Calculated properties

Task: estimate the DFT-r2SCAN result for AgZn₂GaAl (space group No. 11).
Answer: interband ε_2 at 0.5 eV 89, interband ε_2 at 0.75 eV 58, interband ε_2 at 1 eV 46, interband ε_2 at 1.25 eV 43, interband ε_2 at 1.5 eV 40 and interband ε_2 at 2 eV 32

Task: estimate the r²SCAN+U+rVV10 result for MnAu₂F₈ (space group No. 2).
Answer: electron effective mass m* 3.60 m_0

Task: estimate the r²SCAN+rVV10 with HSE06 band edges result for orthorhombic PdSe₂(001) with a tetragonal CdSnAs₂(100) overlayer.
Answer: VBO (film relative to the substrate) -0.01 eV

Task: estimate the DFT-r2SCAN result for Mg₃Pd₃Ga₈ (space group No. 71).
Answer: 4d-projected electron count per Pd site in the occupied bands 9.4, E_F-referenced center of mass of the occupied Pd 4d partial DOS -3.71 eV, 4s-projected electron count per Ga site in the occupied bands 1.1, E_F-referenced center of mass of the occupied Ga 4s partial DOS -6.76 eV, 4p-projected electron count per Ga site in the occupied bands 2.4 and E_F-referenced center of mass of the occupied Ga 4p partial DOS -3.65 eV

Q: What does DFT-PBEsol give for Mo₂CrMn₃ (space group No. 166) (+1% biaxial strain in (0001), no Poisson relaxation)?
A: The electronic DOS in a window of about ±0.2 eV centered on the Fermi energy is 1.488 states/eV per atom, the total energy per atom referenced to zero strain is 5.000 meV per atom and the ⟨σ_∥⟩ (tension positive) is 6.425 GPa.

Task: estimate the r²SCAN+rVV10 result for bismuth (Bi) (space group No. 63).
Answer: Bi 6s PDOS at E_F (states/eV/Bi atom) 0.032 and Bi 6p PDOS at E_F (states/eV/Bi atom) 0.33

Q: What does r²SCAN+rVV10 give for FrHgCmSe₃ (space group No. 63)?
A: The electron effective mass m* is 0.27 m_0.

Q: What does HSE06+SOC give for CaSn₅Te₆ (space group No. 12)?
A: The intrinsic S(300 K) along the σ_max axis is 212 μV/K, the intrinsic S(600 K) along the σ_max axis is 95 μV/K, the intrinsic S(900 K) along the σ_max axis is 29 μV/K, the intrinsic Seebeck coefficient along the second most conductive axis at room temperature is 66 μV/K, the intrinsic Seebeck coefficient along the second most conductive axis at 600 K is 103 μV/K and the intrinsic Seebeck coefficient along the second most conductive axis at 900 K is 0 μV/K.

Q: What does r²SCAN+rVV10 give for Ra3P2S8 (space group P-3m1)?
A: The conduction-band density-of-states effective mass is 0.49 m_0, the effective DOS N_c (T = 300 K) is 8.6e+18 per cm³, the energy separation between the two lowest conduction bands is 0.51 eV, the hole effective mass m_h* is 1.1 m_0, the hole density-of-states effective mass is 2.0 m_0 and the valence band effective density of states N_v at room temperature is 7.1e+19 per cm³.

Task: estimate the r²SCAN+rVV10 with HSE06 band edges result for monolayer WSSe (S side down) on CoSi2(110) (remark: this method failed a lab check: a barrier's change between two contacts, against spectra).
Answer: electron Schottky barrier 0.601 eV and hole Schottky barrier 1.329 eV

Task: estimate the DFT-r2SCAN result for Ti₃GeO₈ (space group No. 21).
Answer: specific heat c at room temperature 0.636 J g⁻¹ K⁻¹

Q: What does DFT-r2SCAN give for Sc₃MgPt₂ (space group No. 26)?
A: The optical absorption per unit volume of a small spherical particle in water between 400 and 700 nm is 21 μm²/μm³ and the optical absorption per unit volume of a small spherical particle in water between 700 and 1350 nm is 6.3 μm²/μm³.

Task: estimate the DFT-HSE06 result for ZnNiP (space group No. 129).
Answer: lowest optical phonon frequency at Γ (imaginary shown as negative) 96.94 1/cm

Q: What does DFT-r2SCAN give for MoMnFe (space group No. 74)?
A: The plasma frequency ω_p is 3.42 eV, the Fermi velocity v_F (rms) is 2.54 ×10⁵ m/s, the resistivity–mean free path product (ρλ) is 11.8 ×10⁻¹⁶ Ω m², the ħω_p,min is 3.07 eV, the max. plasma freq. is 3.82 eV and the resistivity–mean free path product along the best axis is 9.76 ×10⁻¹⁶ Ω m².

Task: estimate the HSE06+SOC result for BaCu2GeSeS3 (space group P1).
Answer: intrinsic conductivity per unit relaxation time (σ/τ) along the best-conducting principal axis at T = 900 K 0.00021 ×10¹⁸ per Ω m s, undoped electrical conductivity over relaxation time along the second principal axis at 900 K 0.00018 ×10¹⁸ per Ω m s and σ_3/τ (undoped, 900 K) 0.00016 ×10¹⁸ per Ω m s

Task: estimate the DFT-r2SCAN result for BaRu6O12 (space group P4/n) (at 600 K) (remark: metallic, and in good metals electrons carry most of the heat; the lattice part leaves out scattering by electrons, so may be too high).
Answer: lattice thermal conductivity κ_L of an individual 100 nm crystallite along the a axis 1.6 W/(m K), κ_L along b in a single 100 nm grain 1.6 W/(m K) and lattice contribution to the thermal conductivity along c within one grain of size 100 nm 4.5 W/(m K)

Q: What does r²SCAN+rVV10 give for SrLaAgTe3 (space group P21/m)?
A: The silver electric field gradient (V_zz) is 2.13 ×10²¹ V/m², the Ag quadrupolar asymmetry parameter η_Q is 0.24, the strontium electric field gradient (V_zz) is -2.12 ×10²¹ V/m², the Sr quadrupolar asymmetry parameter η_Q is 0.42, the magnitude of C_Q(Sr) is 15.6 MHz and the highest-frequency Sr NQR line is 2.56 MHz.

Q: What does DFT-r2SCAN give for Ba₂Zn₄In₃Ga (space group No. 115)?
A: The plasma frequency ω_p is 5.13 eV, the Fermi velocity v_F (rms) is 7.79 ×10⁵ m/s, the resistivity–mean free path product (ρλ) is 15.0 ×10⁻¹⁶ Ω m², the ħω_p,min is 4.40 eV, the max. plasma freq. is 5.45 eV and the resistivity–mean free path product along the best axis is 13.1 ×10⁻¹⁶ Ω m².

Task: estimate the r²SCAN with hybrid band edges result for amorphous Al₀.₈Mg₀.₂O₁.₄ on top of GaN (remark: a learned potential made the glass).
Answer: hole injection barrier 1.39 eV

Task: estimate the DFT-HSE06 result for Cu2ZnSiTe2S2 (space group C2).
Answer: maximum phonon frequency ω_max at Γ (HSE06, no NAC) 481 1/cm, maximum IR mode intensity calculated with HSE06 515 km/mol per formula unit, summed intensity of all IR-active modes per unit volume with the HSE06 hybrid functional 11.11 km/mol per Å³ and HSE06-calculated ratio of the strongest infrared line's strength to the summed strength of all lines 26 %

Q: What does DFT-r2SCAN give for B₂AsN (space group No. 115) (external pressure of 8 GPa)?
A: The lattice parameter a is 2.950 Å, the unit-cell edge length c is 4.229 Å, the density is 4.988 g/cc, the average distance from each atom to its closest neighbor is 1.759 Å, the minimum distance from B to its nearest neighbors is 1.694 Å and the distance from boron to the furthest atom in its first coordination sphere is 1.694 Å.

Q: What does DFT-HSE06 give for SrSi2 (space group Pnma)?
A: The calculated energy band gap is 1.05 eV.
When SrSi2 (P4132) is measured, the band gap is 0.04 eV (infrared optical conductivity).

Task: estimate the r²SCAN+rVV10 result for the SrZr₄Se₈ (01-12) surface (space group No. 166) (top layer 2 Se, then SrZr₂).
Answer: workfunction 3.92 eV

Q: What does CHGNet 0.3.0 (machine-learned potential) give for BaCu₂Se₂ (space group No. 62)?
A: The atomic volume is 22.3 Å³ per atom.
As measured, it has a volume of 21.78 Å³/atom (diffraction).

Task: estimate the PBEsol+D3 result for the (311) surface of purple plague (AuAl2) (space group Fm-3m) (5.4 Å film) (remark: doubtful: it includes the strain energy of another functional's geometry).
Answer: E_surf 1.84 J/m²

Q: What does r²SCAN+rVV10 give for Rb₂Cu₂CdCl₆ (space group No. 12)?
A: The E_above_hull is 44 meV per atom, the cohesive energy is 3.19 eV/atom and the density is 3.62 g/cc.

Task: estimate the DFT-r2SCAN result for Ra₂CePtO₆ (space group No. 225).
Answer: conduction-band density-of-states effective mass 46 m_0, effective DOS N_c (T = 300 K) 7.9e+21 per cm³, energy separation between the two lowest conduction bands 0.15 eV, hole effective mass m_h* 2.2 m_0, hole density-of-states effective mass 9.6 m_0 and valence band effective density of states N_v at room temperature 7.4e+20 per cm³

Task: estimate the r²SCAN+rVV10 result for In3GaSb4 (space group P-43m).
Answer: specific heat c at room temperature 0.214 J g⁻¹ K⁻¹

Q: What does r²SCAN+rVV10 give for PdPt₂Se₆ (space group No. 162)?
A: The Pt–Se nearest-neighbor distance is 2.51 Å and the Pd–Se nearest-neighbor distance is 2.53 Å.

Task: estimate the r²SCAN+rVV10 result for a cubic FeCo(110)/cubic Ca₃SnO(110) stack (remark: this method failed a lab check: work of separation).
Answer: ideal work of separation 1.51 J/m²

Task: estimate the DFT-r2SCAN result for monoclinic Cu₂SiS₃ (temperature: 300 K).
Answer: lattice thermal conductivity κ_L 4.5 W/(m K), κ_lat without phonon-isotope scattering 4.5 W/(m K), lattice thermal conductivity of a polycrystal with 100 nm grains 2.0 W/(m K), lattice thermal diffusivity 2.2 mm²/s, isochoric heat capacity Cv 2.07 MJ/(m³ K) and C_v-weighted anharmonic phonon linewidth as % of frequency 3.7
In the lab, it shows a thermal conductivity of 1.2 W/(m K) (low-temperature allotrope, polycrystal, 298 K).

Q: What does DFT-r2SCAN give for Rb2Pb(SeO3)2 (space group R-3m)?
A: The conduction-band effective mass parallel to the ab plane is 0.40 m_0 and the electron effective mass along the c axis is 0.71 m_0.